Computed values

According to HSE03, the (010) surface plane of Zn2HgSe3 (space group #9) (slab thickness = 12.3 Å) has a surface electron affinity (EA) of 4.23 eV.
According to MACE-MPA-0 (machine-learned potential), AgNi2Sc3 (space group #123) (with the lattice vectors of Sc3Pd2Ag) has a B0 of 64 GPa.
At the HSE06 hybrid DFT level, the (110) surface of EuAl3(BO3)4 (space group C2) (ending in O over O and Al, from the bulk band edges) shows a surface electron affinity (EA) of 6.63 eV.
At the r2SCAN+rVV10 level, NbF5 (space group Pnma) shows a mh* along b of 4.4 m_e, an effective mass of holes in the a direction of 32 m_e and a c-axis hole effective mass of 46 m_e.
At the rVV10 level, C8H10 (space group #14) (at a pressure of 4 GPa) shows an average electron effective mass of 1.73 m_e.
According to r2SCAN+rVV10, C9H7Mo2N7O6 (space group #2) has a bulk modulus divided by modulus of rigidity of 2.00, a longitudinal sound velocity of 3.66 km/s, a transverse elastic wave velocity vt of 2.00 km/s, a Debye-averaged speed of sound of 2.23 km/s, a Debye temperature θD of 300 K and a minimum lattice thermal conductivity κ_min of 0.87 W m⁻¹ K⁻¹.
At the r2SCAN+SOC level, negative charge carriers (e⁻) in BiYO4 (space group #14) shows a thermoelectric power (TEP) at 300 K with doping of 1e+18 per cubic centimetre of -389 μV/K, a thermoelectric power (TEP) at 300 K with doping of 1e+19 per cubic centimetre of -201 μV/K, a thermoelectric power (TEP) at 300 K with doping of 1e+20 per cubic centimetre of -65 μV/K and a thermoelectric power (TEP) at 300 K with doping of 1e+21 per cubic centimetre of -24 μV/K.
According to r2SCAN meta-GGA, WFe4Al5 (space group P4/mmm) has a ħω_p of 3.19 eV, an rms Fermi velocity ⟨v_F²⟩^(1/2) of 3.70 ×10⁵ m/s, a figure of merit ρ0λ of 19.4 ×10⁻¹⁶ Ω m², a minimum plasma frequency of 2.76 eV, a maximum plasma frequency of 3.38 eV and a product of resistivity and electron mean free path along the most favourable axis of 16.9 ×10⁻¹⁶ Ω m².
At the r2SCAN meta-GGA level, ZnFe2Ti (space group #123) (remark: doubtful) shows an E_f of -0.05 eV/atom.
At the r2SCAN+SOC level, HfAg2Rb2Se4 (space group #21) shows a magnitude of the valence-band spin splitting of 16 meV and a CB spin splitting of 0.00 meV.
At the r2SCAN+rVV10 level, YBi2Cu2O4Se2 (space group I4/mmm) shows a square root of the per-axis mean-square displacement (MSD) of Y at 298 K of 0.073 Å, a square root of the per-axis mean-square displacement (MSD) of Bi at 298 K of 0.073 Å, a square root of the per-axis mean-square displacement (MSD) of Cu at 298 K of 0.114 Å, a square root of the per-axis mean-square displacement (MSD) of O at 298 K of 0.083 Å and a square root of the per-axis mean-square displacement (MSD) of Se at 298 K of 0.100 Å.
According to r2SCAN+rVV10, Mg2KRb2Cl7 (space group #139) has an average electron effective mass of 0.43 m_e.
At the r2SCAN+rVV10 level, C22H12S4 (space group #2) (at a pressure of 2 GPa) (remark: doubtful) shows a harmonic average of the effective mass of holes over crystal directions of 3.342 m_e.
At the r2SCAN meta-GGA level, Zr3FeCo8 (space group R3m) shows a magnetization M of 1.06 μB per atom.
At the r2SCAN meta-GGA level, Bi3TeO9B (space group #173) (remark: signs depend on the cell's orientation) shows an ionic contribution to the Pockels coefficient r33 of 4.74 pm/V, an ionic contribution to the Pockels coefficient r13 of 3.13 pm/V, an ionic contribution to the Pockels coefficient r51 of 1.82 pm/V and an ionic contribution to the Pockels coefficient r41 of -0.84 pm/V.
According to optB86b-vdW, Ir2CaBP (space group #107) has an E_f of -0.71 eV/atom.
According to TASK, Ag2Cs3I (space group #123) has an average electron effective mass of 0.47 m_e.
At the r2SCAN+U level, CoNiTeO6 (space group #102) shows a NN Co–O separation of 1.89 Å, a NN Te–O separation of 1.93 Å and a NN Ni–O separation of 1.97 Å.
At the HSE06 hybrid DFT level, a free-standing 2D crystal of In2TeSe (remark: doubtful) shows an E_vac − E_VBM of 6.19 eV.
At the SevenNet-l3i5 (machine-learned potential) level, Cu4RhMo (space group #216) shows a B0 of 196 GPa.
At the r2SCAN meta-GGA level, GaCrY2C (space group #123) shows a principal EFG component Vzz at the Ga site of -3.17 ×10²¹ V/m², a quadrupole asymmetry parameter for gallium of 0.00, an absolute value of eQV_zz/h at the gallium nucleus of 13.1 MHz, a highest zero-field quadrupole resonance frequency of the Ga nuclei of 6.56 MHz, a principal EFG component Vzz at the C site of -2.60 ×10²¹ V/m² and a quadrupole asymmetry parameter for carbon of 0.00.
At the r2SCAN meta-GGA level, BiGd3O7 (space group #2) shows a B0 of 147 GPa.
Experiment gives unstrained SiS2 (I-42d) a volume of 21.34 Å³/atom (diffraction). According to MACE-MPA-0 (machine-learned potential), tetragonal SiS2 (space group I-42d) (-0.8% biaxial strain in the (100) plane) has a mean atomic volume of 22.9 Å^3/atom.
At the r2SCAN+rVV10 level, Ga2InTe3 (space group #12) shows a layer thickness d (between outermost atomic centres) of 5.77 Å, a bulk layer spacing d of 7.76 Å and a shortest interatomic distance between layers of 3.97 Å.